Calculated properties

Within r2SCAN, YCl3 in P63/m is found to have a shear modulus of elasticity of 17 GPa and a Young's modulus of 43 GPa. Within r2SCAN, GdTa3Ge in Pmmn, #59 is found to have a shear modulus of elasticity of 51 GPa and a Young's modulus of 134 GPa. Within PBE, LuNbCS in R3m, #160 is found to have a shear modulus of elasticity of 116 GPa and a Young's modulus of 279 GPa. Within r2SCAN+rVV10, RbTi(CO3)2 in R-3m, #166 is found to have a shear modulus of elasticity of 34 GPa and a Young's modulus of 85 GPa. K2Ga3 in I4/mmm was studied in r2SCAN, where its shear modulus of elasticity equals 20 GPa and its Young's modulus equals 49 GPa. Within r2SCAN, VCoGe in Pnma, #62 is found to have a shear modulus of elasticity of 81 GPa. CrVO4-type TiSiO4 was studied in r2SCAN, where its shear modulus of elasticity equals 84 GPa and its Young's modulus equals 207 GPa. V3Co5Ni4 in C2/m, #12 was studied in r2SCAN, where its shear modulus of elasticity equals 112 GPa and its Young's modulus equals 285 GPa. Within r2SCAN, YbMg(CO3)2 in R-3, #148 is found to have a shear modulus of elasticity of 48 GPa and a Young's modulus of 125 GPa. MgHfCu in P4/nmm, #129 was studied in PBE, where its shear modulus of elasticity equals 50 GPa and its Young's modulus equals 123 GPa. GdNi2 in Fd-3m, #227 was studied in r2SCAN, where its shear modulus of elasticity equals 48.6 GPa and its Young's modulus equals 129 GPa. Within r2SCAN+U, Y3Co3Fe2O12 in Ia-3d, #230 is found to have a shear modulus of elasticity of 76 GPa and a Young's modulus of 197 GPa. Within r2SCAN, NaSc(CO3)2 in R-3, #148 (NSP calculation) is found to have a shear modulus of elasticity of 35 GPa and a Young's modulus of 88 GPa. YbB6 in Pm-3m was studied in r2SCAN, where its shear modulus of elasticity equals 90 GPa and its Young's modulus equals 227 GPa. Within r2SCAN, Lu2CdS4 in Fd-3m, #227 is found to have a shear modulus of elasticity of 26 GPa and a Young's modulus of 70 GPa. As measured, NdPO4 (P21/c) has a shear modulus of 63 GPa (polycrystal) and a Young's modulus of 164 GPa (polycrystal). NdPO4 in P21/c was studied in r2SCAN, where its shear modulus of elasticity equals 62 GPa and its Young's modulus equals 160 GPa.